First-principles data

CaWO4 (I41/a) by PBEsol => mean atomic volume 13 Å³/atom; vs measured: volume 13.04 Å³/atom (298 K, diffraction)
Nb3Rh4In (Pmma) by r2SCAN => mean atomic volume 16 Å³/atom
CoPtSi4 (P4/mmm) by BLYP => mean atomic volume 16 Å³/atom
CsRbCaF4 (I4mm) by PET-MAD-S 1.6 (machine-learned potential) => mean atomic volume 21 Å³/atom